| formula | symmetry | case | functional | result | lab value |
|---|---|---|---|---|---|
| lanthanum aluminum oxide | Imma | - | GGA-PBEsol | volume 10.8 Å³/atom | LaAlO3 (Pm-3m): volume = 11.08 Å³/atom (diffraction) |
| magnesium zinc silicide (MgZnSi) | F-43m | - | HSE06 | formation energy 0.05 eV/atom | - |
| cobalt tantalum telluride (CoTaTe2) | P3m1 | - | r²SCAN+rVV10 | density 8.69 g/cm³; cohesive energy 4.97 eV/atom | - |
| scandium indium zirconium nitride (Sc2In2Zr3N4) | R-3m | - | r²SCAN | formation energy -1.56 eV/atom | - |
| cesium sodium sulfide (Cs2NaS) | P4/nmm | - | r²SCAN | volume 46.5 Å³/atom | - |
| thallium indium sulfide-II | - | - | r²SCAN+rVV10 | density 6.68 g/cm³; energy above competing phases -29 meV/atom; cohesive energy 3.48 eV/atom | - |
| Zn2PCl | I-42d | - | r²SCAN+rVV10 | density 3.81 g/cm³; energy above competing phases 23 meV/atom; cohesive energy 2.73 eV/atom | - |
| sodium yttrium oxide (Na3YO3) | Pm-3m | - | HSE06 | calculated band gap 3.19 eV | - |
| SrCAs2 | R-3m | - | PET-OMat-S (machine-learned potential) | lowest optical phonon at the zone centre (negative if imaginary) 62.39 cm⁻¹ | - |
| Li3CuZn2Te3Se | Cmc21 | - | HSE06 | calculated least direct gap 1.78 eV; calculated band gap with spin-orbit coupling 1.63 eV; density 4.84 g/cm³; energy above competing phases 109 meV/atom | - |
| GeBiSb3Te7 | P3m1 | neutral point defect V_Sb (site 2 of 3), 36-atom cell, from the pure elements | LDA | formation energy 1.71 eV | - |
| LiPb2SbTe4 | R-3m | - | r²SCAN+rVV10 | net magnetic moment 0.00 μB/atom | - |